DFT (r2SCAN) run on NbBi6O12 (space group #148) finished: energy above hull = 47 meV/atom, cohesive energy = 4.39 eV/atom, states at Fermi level = 0.50 per eV per atom, unenhanced Sommerfeld coefficient = 22.6 mJ/(mol K²), density = 8.78 g/cm³, formation energy with spin-orbit coupling = -1.391 eV/atom
DFT (r2SCAN) run on Ti2MnGe2 (space group P4/mbm) finished: energy above hull = 54 meV/atom, cohesive energy = 4.63 eV/atom, states at Fermi level = 0.50 per eV per atom, unenhanced Sommerfeld coefficient = 5.95 mJ/(mol K²), density = 6.31 g/cm³
DFT (r2SCAN) run on Ga2Zn2YLa (space group #156) finished: energy above hull = 0.0 meV/atom, cohesive energy = 3.43 eV/atom, states at Fermi level = 0.15 per eV per atom, unenhanced Sommerfeld coefficient = 2.10 mJ/(mol K²), density = 6.39 g/cm³
DFT (r2SCAN) run on MgCa2Si2 (space group #12) finished: energy above hull = 63 meV/atom, cohesive energy = 3.52 eV/atom, states at Fermi level = 0.21 per eV per atom, unenhanced Sommerfeld coefficient = 2.50 mJ/(mol K²), density = 2.28 g/cm³
DFT (r2SCAN) run on Lu4PuN5 (space group I4/mmm) finished: energy above hull = 19 meV/atom, cohesive energy = 6.40 eV/atom, states at Fermi level = 0.05 per eV per atom, unenhanced Sommerfeld coefficient = 1.2 mJ/(mol K²), density = 12.3 g/cm³, formation energy with spin-orbit coupling = -1.954 eV/atom
DFT (r2SCAN) run on ScW5Mo6 (space group Immm) finished: energy above hull = 17 meV/atom, cohesive energy = 6.46 eV/atom, states at Fermi level = 0.53 per eV per atom, unenhanced Sommerfeld coefficient = 15.0 mJ/(mol K²), density = 13.34 g/cm³, formation energy with spin-orbit coupling = 0.019 eV/atom
DFT (r2SCAN) run on SrPdZn3 (space group Cmcm) finished: energy above hull = 38 meV/atom, cohesive energy = 2.47 eV/atom, states at Fermi level = 0.42 per eV per atom, unenhanced Sommerfeld coefficient = 4.95 mJ/(mol K²), density = 6.47 g/cm³
DFT (r2SCAN) run on Am4PuO10 (space group #139) finished: energy above hull = 1 meV/atom, cohesive energy = 5.91 eV/atom, states at Fermi level = 0.62 per eV per atom, unenhanced Sommerfeld coefficient = 21.9 mJ/(mol K²), density = 11.72 g/cm³, formation energy with spin-orbit coupling = -3.293 eV/atom
r2SCAN+rVV10 run on La6Si2AsTe3 (space group #12) finished: energy above hull = 4 meV/atom, cohesive energy = 5.36 eV/atom, states at Fermi level = 0.24 per eV per atom, unenhanced Sommerfeld coefficient = 6.7 mJ/(mol K²), density = 5.81 g/cm³, formation energy with spin-orbit coupling = -1.559 eV/atom
r2SCAN+rVV10 run on Bi4Ag3MgSr2 (space group #115) finished: energy above hull = 71 meV/atom, cohesive energy = 2.98 eV/atom, states at Fermi level = 0.13 per eV per atom, unenhanced Sommerfeld coefficient = 3.1 mJ/(mol K²), density = 7.94 g/cm³, formation energy with spin-orbit coupling = -0.415 eV/atom
DFT (r2SCAN) run on Au3RuSc4 (space group #123) finished: energy above hull = 8 meV/atom, cohesive energy = 4.91 eV/atom, states at Fermi level = 0.56 per eV per atom, unenhanced Sommerfeld coefficient = 10.56 mJ/(mol K²), density = 9.76 g/cm³, formation energy with spin-orbit coupling = -0.848 eV/atom
DFT (r2SCAN) run on Ga8Zn2Ag (space group #2) finished: energy above hull = 99 meV/atom, cohesive energy = 2.51 eV/atom, states at Fermi level = 0.31 per eV per atom, unenhanced Sommerfeld coefficient = 8.0 mJ/(mol K²), density = 6.84 g/cm³
DFT (r2SCAN) run on V3Ag2SbS6 (space group #38) finished: energy above hull = 57 meV/atom, cohesive energy = 4.13 eV/atom, states at Fermi level = 0.55 per eV per atom, unenhanced Sommerfeld coefficient = 15.6 mJ/(mol K²), density = 5.32 g/cm³, formation energy with spin-orbit coupling = -0.791 eV/atom
DFT (r2SCAN) run on Al2Pd8Zr (space group #12) finished: energy above hull = 70 meV/atom, cohesive energy = 4.86 eV/atom, states at Fermi level = 0.43 per eV per atom, unenhanced Sommerfeld coefficient = 11.2 mJ/(mol K²), density = 9.92 g/cm³
DFT (r2SCAN) run on ordered LaIn0.5Al2.5 (space group #38) finished: energy above hull = 24 meV/atom, cohesive energy = 4.00 eV/atom, states at Fermi level = 0.33 per eV per atom, unenhanced Sommerfeld coefficient = 3.16 mJ/(mol K²), density = 4.71 g/cm³
DFT (r2SCAN) run on MnSc3C3 (space group #63) finished: energy above hull = 25 meV/atom, cohesive energy = 5.97 eV/atom, states at Fermi level = 0.56 per eV per atom, unenhanced Sommerfeld coefficient = 9.24 mJ/(mol K²), density = 4.07 g/cm³
DFT (r2SCAN) run on NiLaSi (space group #109) finished: energy above hull = 26 meV/atom, cohesive energy = 5.15 eV/atom, states at Fermi level = 0.81 per eV per atom, unenhanced Sommerfeld coefficient = 5.70 mJ/(mol K²), density = 6.11 g/cm³; vs observed: Sommerfeld coefficient 8.88 mJ/(mol K²) (from the normal-state heat capacity, on a polycrystal)
DFT (r2SCAN) run on Zr2NbGe (space group P4/mmm) finished: energy above hull = 199 meV/atom, cohesive energy = 5.83 eV/atom, states at Fermi level = 0.83 per eV per atom, unenhanced Sommerfeld coefficient = 7.84 mJ/(mol K²), density = 7.46 g/cm³
DFT (r2SCAN) run on AlNi2Y2 (space group #15) finished: energy above hull = 0.0 meV/atom, cohesive energy = 4.75 eV/atom, states at Fermi level = 0.76 per eV per atom, unenhanced Sommerfeld coefficient = 9.00 mJ/(mol K²), density = 5.72 g/cm³
DFT (r2SCAN) run on NiScGe2 (space group #166) finished: energy above hull = 72 meV/atom, cohesive energy = 4.68 eV/atom, states at Fermi level = 0.36 per eV per atom, unenhanced Sommerfeld coefficient = 3.36 mJ/(mol K²), density = 6.43 g/cm³
DFT (r2SCAN) run on Al3Ni3Zr2Hf (space group #38) finished: energy above hull = 0.0 meV/atom, cohesive energy = 5.40 eV/atom, states at Fermi level = 0.37 per eV per atom, unenhanced Sommerfeld coefficient = 7.83 mJ/(mol K²), density = 7.26 g/cm³, formation energy with spin-orbit coupling = -0.677 eV/atom
DFT (r2SCAN) run on Mo4W2Ta2Ti (space group #12) finished: energy above hull = 29 meV/atom, cohesive energy = 6.70 eV/atom, states at Fermi level = 0.50 per eV per atom, unenhanced Sommerfeld coefficient = 10.62 mJ/(mol K²), density = 13.26 g/cm³, formation energy with spin-orbit coupling = -0.134 eV/atom
DFT (r2SCAN) run on RhRu3Hf4 (space group #47) finished: energy above hull = 24 meV/atom, cohesive energy = 7.08 eV/atom, states at Fermi level = 0.46 per eV per atom, unenhanced Sommerfeld coefficient = 8.56 mJ/(mol K²), density = 13.74 g/cm³, formation energy with spin-orbit coupling = -0.870 eV/atom
DFT (r2SCAN) run on Ir2Sr (space group #194) finished: energy above hull = 56 meV/atom, cohesive energy = 5.67 eV/atom, states at Fermi level = 0.74 per eV per atom, unenhanced Sommerfeld coefficient = 5.25 mJ/(mol K²), density = 13.79 g/cm³, formation energy with spin-orbit coupling = -0.327 eV/atom; vs observed: Ir2Sr (Fd-3m): Sommerfeld coefficient 15.51 mJ/(mol K²) (by heat capacity, on a polycrystal)
DFT (r2SCAN) run on Mn6Co5Ga (space group Cmmm) finished: energy above hull = 26 meV/atom, cohesive energy = 4.01 eV/atom, states at Fermi level = 0.39 per eV per atom, unenhanced Sommerfeld coefficient = 11.2 mJ/(mol K²), density = 7.82 g/cm³
DFT (r2SCAN) run on CuPt6Pd (space group #225) finished: energy above hull = 3 meV/atom, cohesive energy = 5.35 eV/atom, states at Fermi level = 1.17 per eV per atom, unenhanced Sommerfeld coefficient = 22.16 mJ/(mol K²), density = 18.82 g/cm³, formation energy with spin-orbit coupling = -0.081 eV/atom
DFT (r2SCAN) run on Rh5Mg4Y (space group #123) finished: energy above hull = 30 meV/atom, cohesive energy = 4.35 eV/atom, states at Fermi level = 0.43 per eV per atom, unenhanced Sommerfeld coefficient = 10.0 mJ/(mol K²), density = 7.37 g/cm³
DFT (r2SCAN) run on TiPd5 (space group Cmmm) finished: energy above hull = 0.0 meV/atom, cohesive energy = 4.69 eV/atom, states at Fermi level = 0.47 per eV per atom, unenhanced Sommerfeld coefficient = 6.60 mJ/(mol K²), density = 10.81 g/cm³
DFT (r2SCAN) run on ε-TiH2 (space group I4/mmm) finished: energy above hull = 0.0 meV/atom, cohesive energy = 3.66 eV/atom, states at Fermi level = 0.29 per eV per atom, unenhanced Sommerfeld coefficient = 2.01 mJ/(mol K²), density = 3.89 g/cm³; vs observed: density 3.9 g/cm³ (tetragonal); TiH2 (phase not stated): cohesive energy 3.59 eV per atom, Sommerfeld coefficient 4.5 mJ/(mol K²)
r2SCAN+rVV10 run on CuMnGaTe4 (space group P4122) finished: energy above hull = 87 meV/atom, cohesive energy = 3.22 eV/atom, states at Fermi level = 0.24 per eV per atom, unenhanced Sommerfeld coefficient = 3.92 mJ/(mol K²), density = 6.47 g/cm³, formation energy with spin-orbit coupling = -0.271 eV/atom
r2SCAN+rVV10 run on AgSr2Sb (space group #38) finished: energy above hull = 101 meV/atom, cohesive energy = 3.25 eV/atom, states at Fermi level = 0.13 per eV per atom, unenhanced Sommerfeld coefficient = 1.20 mJ/(mol K²), density = 5.19 g/cm³, formation energy with spin-orbit coupling = -0.786 eV/atom
DFT (r2SCAN) run on IrY4Se2S (space group #74) finished: energy above hull = 26 meV/atom, cohesive energy = 5.76 eV/atom, states at Fermi level = 0.62 per eV per atom, unenhanced Sommerfeld coefficient = 11.60 mJ/(mol K²), density = 6.44 g/cm³, formation energy with spin-orbit coupling = -1.810 eV/atom